r2SCAN gives CoNi₂Sn₄ in C2/m a theoretical band gap of 0.0 eV.
r2SCAN predicts that LaNi₄Si in Cmmm has a superconducting temperature at other mu star (0.10) of 0.36 K and a superconducting temperature at other mu star (0.16) of 0.00 K.
r2SCAN gives MgPd4Ag4 in I4/mmm (+3% biaxial strain in the (110) plane) a density of states within about 0.2 eV of the Fermi level of 0.312 states/eV per atom, an energy relative to the unstrained cell of 7.978 meV/atom and a mean in-plane stress, positive in tension of 2.321 GPa.
r2SCAN gives hollandite-type BaRu₆O₁₂ (at 600 K) a median speed (heat carriers along the best direction) of 1.9 km/s and a median lifetime (heat carriers along the best direction) of 3.0 ps.
PET-OMat-S (machine-learned potential) predicts that Pt₃Mg in Cmmm has a volume of 16 Å³/atom. Experimentally, Pt3Mg (P4/mmm) has a volume of 14.00 Å³/atom (diffraction).
r2SCAN gives a F_N center in TaNbCN in P3m1 (11.1% F) a density of states within about 0.4 eV of the Fermi level of 0.440 states/eV per atom.
r2SCAN predicts that zirconium titanate (ZrTiO₄) in P2₁2₁2 has an electronic permittivity of 5.65, an ionic permittivity of 67.3, a refractive index of 2.38, a birefringence of 0.141, a reflectance below the gap of 0.166 and an electronic polarisability of 9.90 Å³ per formula unit. As measured, ZrTiO4 (Pbcn) has a refractive index of 2.2 (film, at 500 nm).
PET-MAD-S 1.6+D3(BJ) (machine-learned potential) predicts that Al₅PAs₃Sb in Imm2 has a lowest optical phonon at the zone centre (negative if imaginary) of 63.00 cm⁻¹, a mean lattice thermal conductivity at 300 K of 34.22 W/(m K) and a mean lattice thermal conductivity at 300 K with a single isotope of each element of 34.50 W/(m K).
r2SCAN+rVV10 gives melt-quenched amorphous Si₀.₅₇Al₀.₂₆Zr₀.₁₁B₀.₀₆OxNy (N/(N+O) = 0.45) (remark: a learned potential made the glass) a mean Born charge (Al) of 2.79 e, a mean Born charge (B) of 2.12 e, a mean Born charge (N) of -2.31 e, a mean Born charge (O) of -1.98 e, a mean Born charge (Si) of 3.28 e and a mean Born charge (Zr) of 4.44 e.
r2SCAN+rVV10 predicts that C₆H₉ClN₂O₆P₂ in P1̄ has an electron mass (along a) of 3.6 m_e.
PBEsol gives TiV2Ta3Ge3 in Amm2 (+6.75% shear strain between [001] and [100]) a density of states within about 0.2 eV of the Fermi level of 0.933 states/eV per atom, a spin polarisation near the Fermi level of 14.31 %, a largest spin moment on one atom of 0.706 μB, an energy relative to the unstrained cell of 27.17 meV/atom and a shear stress of 8.219 GPa.
r2SCAN's bands fitted to HSE06's (with spin-orbit coupling) gives AgZn₂GaTe₄ in I4̄2m (temperature: 900, bands: hse06, carriers: electrons, doping: 19) a band gap of the bands used, in HSE06 with spin-orbit coupling of 1.48 eV.
r2SCAN predicts that Sc4GeAsS2 in P2/m has a nearest neighbours (Sc–Ge) of 2.66 Å, a nearest neighbours (Sc–As) of 2.68 Å and a nearest neighbours (Sc–S) of 2.68 Å.
r2SCAN with HSE06's shift predicts that melt-quenched amorphous As₁₉Ge₁₁Se₇₀ (remark: a learned potential made the glass) has a refractive index at 1550 nm of 2.605.
r2SCAN predicts that Sr2LaTaO6 in C2/m (-3% biaxial strain in the (001) plane, other dimensions held) has a hole mass (harmonic mean over directions) of 2.990 m_e, an energy relative to the unstrained cell of 26.52 meV/atom and a mean in-plane stress, positive in tension of -9.529 GPa.
r2SCAN predicts that Heusler MgNi₂Sn has a magnetic moment of 0.0 μB/atom.
r2SCAN+U gives Ga₂CrSbO₈ in Cmmm a vibrational free energy (50 K) of 75 meV/atom, a vibrational free energy (100 K) of 74 meV/atom, a vibrational free energy (200 K) of 67 meV/atom, a vibrational free energy (298 K) of 54 meV/atom, a vibrational free energy (600 K) of -21 meV/atom and a vibrational free energy (1000 K) of -175 meV/atom.
r2SCAN predicts that MgV2ZrO6 in R3 (spins alternating (0001) planes) (remark: doubtful: the run may have ended in a false, metastable or unconverged electronic or spin state) has a density of states within about 0.4 eV of the Fermi level of 0.761 states/eV per atom, a spin polarisation near the Fermi level of -1.16 %, a largest spin moment on one atom of 1.767 μB and an energy relative to the ferromagnetic start of 255.0 meV per V atom.
r2SCAN predicts that the 3R-AgScO₂ (011̄5) surface (terminated by half a plane of Ag over O) has an empty surface states below conduction bottom of 0.47 eV and a tensile surface stress averaged over directions of 0.5 N/m.
r2SCAN gives CaB₄S₇ in Pmn2₁ (at 600 K) a lattice thermal conductivity of 1.6 W/(m K), an isotopically pure lattice thermal conductivity of 1.6 W/(m K), a lattice thermal conductivity in 100 nm grains of 1.5 W/(m K), a lattice thermal diffusivity of 0.67 mm²/s, an isochoric heat capacity of 2.39 MJ/(m³ K) and a heat capacity weighted anharmonic linewidth percent of frequency of 5.2.
r2SCAN+rVV10 with HSE06 band edges predicts that a fluorite CaF₂(111)/tetragonal TeO₂(110) stack has a valence offset (film less substrate) of -3.04 eV and a conduction offset (film less substrate) of 2.32 eV.
r2SCAN+rVV10 gives C₁₆H₂₀N₆O₈Zn in P1̄ an electron mass (at 14° from [1−10]) of 1.8 m_e, an electron mass (at 21° from [11−1]) of 2.8 m_e and an electron mass (at 20° from [011]) of 8.7 m_e.
r2SCAN+rVV10 with HSE06 band edges predicts that a V_Pt center in antifluorite dipotassium hexachloroplatinate in Fm3̄m has a transition level above valence band (+2/+1) of 1.12 eV, a transition level below conduction band (+2/+1) of 1.94 eV, a transition level above valence band (+1/0) of 1.35 eV, a transition level below conduction band (+1/0) of 1.72 eV, a transition level above valence band (0/-1) of 2.09 eV and a transition level below conduction band (0/-1) of 0.98 eV.
PBEsol gives LaPt₄AuGa₂ in R3̄m a volume of 18 Å³/atom.
r2SCAN gives SrMgPdZn₂ in Imm2 an electrons per atom (filled shells, Pd 4d) of 9.7, a band centre from the Fermi level (filled shells, Pd 4d) of -3.10 eV, an electrons per atom (filled shells, Zn 3d) of 10 and a band centre from the Fermi level (filled shells, Zn 3d) of -7.37 eV.
r2SCAN predicts that Ca₂Pt₆Ge in C2/m has a width of hyperbolic range of 0.00 eV and a mean interband ε2 from 800 to 2500 nm of 44.
HSE06 gives the BaRu₂Ge₂ (010) surface in Fddd (15.7 Å film) a theoretical band gap of 0.0 eV.
r2SCAN predicts that La3CoSn7 in Amm2 has a reflectance (450 nm) of 55 %, a reflectance (550 nm) of 56 %, a reflectance (633 nm) of 59 % and a reflectance (650 nm) of 59 %.
PBEsol gives CeRuSbO in P4/nmm (on the lattice of CeRuAsO) an elastic constant C13 of 143.6 GPa, an elastic constant C33 of 163.7 GPa, an elastic constant C44 of 85.75 GPa, a largest spin moment on one atom of 0.402 μB, a Poisson's ratio (Hill average) of 0.330 and a longitudinal speed of sound in a polycrystal of 5.101 km/s.
HSE06 predicts that Zr3AlC in Cmcm has a density of states within about 0.4 eV of the Fermi level of 0.502 states/eV per atom.
r2SCAN gives crystalline Hf3AlN4 on amorphous ZrO2 with 4.5 O/nm² between them (remark: a learned potential made the glass; this method failed its lab check) an effective work function of 3.679 eV.
r2SCAN+rVV10 with HSE06 band edges predicts that vanadium on the magnesium site in MgZnTe₂ in I4̄2d has an emission width at 300 K (electron capture at charge +1) of 0.29 eV.